Calculated properties

crystal; space group; case; method; remark; magnetic moment [μB per atom]; expt.
CrIr3; P63/mmc; -; r2SCAN; -; 0.2; -
intermetallic NiFe3; Pmmm, #47; -; r2SCAN+rVV10; -; 2.3; -
GdCu2InCr8S16; R3m; -; r2SCAN; -; 0.0; -
NbTe2 (niobium ditelluride); P-6m2, #187; -; r2SCAN+rVV10; -; 0.1; -
intermetallic YTcRu; Ima2, #46; -; r2SCAN; -; 0.0; -
Cr2Te2Se; P63/mmc, #194; -; r2SCAN+rVV10; -; 0.0; -
titanium gallium silicide TiGaSi; Cmcm, #63; -; r2SCAN; -; 0.0; -
Fe3P (triiron phosphide); Fm-3m, #225; -; r2SCAN; -; 1.6; Fe3P (I-4): saturation moment per atom = 1.381 μB (magnetization extrapolated to infinite field and 0 K)
nickel aluminum zirconium nitride Ni2AlZr2N5; P-1, #2; -; r2SCAN; -; 0.0; -
intermetallic Mn2CoIrPt4; P4/mmm, #123; 2/2 superlattice; r2SCAN; not the ground state; 1.4; -
BiGa8As6N; F-43m, #216; -; r2SCAN; -; 0.0; -
intermetallic Ti5Co4Al; P4/mmm, #123; -; r2SCAN; -; 0.5; -
intermetallic Nb2Co2InBi; I-42d, #122; -; r2SCAN+rVV10; -; 0.0; -
Cs3Co(NO2)6 (cesium hexanitrocobaltate(III)); Fm-3, #202; -; r2SCAN+rVV10; -; 0.0; -
strontium zinc oxide SrZn2O3; Immm, #71; -; r2SCAN; -; 0.0; -
(1 1 0) intermetallic Mn3FeNi2 surface; P4/mmm, #123; 4.0 Å thin film; LDA+SOC; -; 2.5; -
NiZn2Si; I4/mmm; on the lattice of NiCu2Si; BLYP; -; 0.0; -
intermetallic U3Cu3Sn4; I-43d, #220; -; r2SCAN; -; 0.0; -
gallium aluminum chromium oxide Ga2AlCrO6; R3, #146; -; r2SCAN+U; -; 0.0; -
manganese scandium indium telluride MnScInTe3; Cmcm, #63; -; r2SCAN+rVV10; -; 0.0; -
intermetallic TaFeNiAl; F-43m, #216; -; r2SCAN; -; 0.5; -
VWS2Te2; P3m1; -; r2SCAN; -; 0.2; -
La2Mg3Ge3; C2/m; -; r2SCAN; -; 0.0; -
SrN2 (strontium diazenide); I4/mmm, #139; -; LDA; -; 0.0; -
Np6PuO12; R-3; -; r2SCAN; -; 1.4; -
ZrSbAs; P4/nmm, #129; -; r2SCAN+rVV10; -; 0.0; -
thallium silver plutonium chloride TlAgPuCl5; C2/c, #15; -; r2SCAN+U; -; 0.6; -
hexagonal tricobalt nitride; -; -; LDA; -; 0.5; -
uranium gold antimonide UAuSb2; P4/nmm, #129; +1% biaxial strain parallel to (001); HSE06; -; 0.0; unstrained UAuSb2 (P4/nmm): saturation moment per atom = 0.2 μB (1.9 K, spontaneous magnetization)
intermetallic Hf2Ni3Zn2; R-3m, #166; -; r2SCAN; -; 0.1; -
BaMnF4 (barium manganese fluoride); Cmc21, #36; -; r2SCAN+U; -; 0.0; -
thallium niobium vanadium oxide TlNbV2O8; Pbcm, #57; -; r2SCAN; -; 0.0; -